Calculated properties

Crystal & Symmetry & System & Theory & Result & experiment \\
\hline
rock-salt SrS & Fm-3m & - & optB88-vdW & average volume per atom 27.5 A^3/atom & volume 27.27 Å³/atom (diffraction) \\
GaIn2Cu3 & P6/mmm & - & PBEsol & average volume per atom 17.1 A^3/atom & - \\
AgLi4I5 & I-4 & - & HSEsol & average volume per atom 32.1 A^3/atom & - \\
Mn2CoKO6 & Cmcm & transition: Curie & r2SCAN+U fit to orders & Curie-Weiss temperature from energy mapping 18 K & - \\
Bi3OTe2 & P-3m1 & - & r2SCAN+rVV10 & ρ_calc 8.51 g/cm3; energy relative to competing phases 198 meV atom⁻¹; atomisation energy per atom 2.93 eV atom⁻¹; Fermi-level density of states 0.08 per eV per atom & - \\
Ti5Te4 & I4/m & - & r2SCAN & ρ_calc 6.38 g/cm3 & - \\
Zr2TiHfO8 & I-42m & neutral Hf-on-Zr antisite defect, 48-atom cell, chemical potentials of the pure elements & r2SCAN+rVV10 & E_form -0.11 eV & - \\
Mn3CeBa4O12 & R-3m & - & r2SCAN+U & net magnetization 0.00 Bohr magnetons per atom & - \\
Cu3Mn4F14 & P3 & - & r2SCAN & average volume per atom 12.2 A^3/atom & - \\
Ca2RuRh3 & R-3m & - & r2SCAN+rVV10 & net magnetization 0.29 Bohr magnetons per atom & - \\
SrTeBr & P4/nmm & - & r2SCAN+rVV10 & net magnetization 0.00 Bohr magnetons per atom & - \\
Re3B & Cmcm & - & r2SCAN & net magnetization 0.00 Bohr magnetons per atom & - \\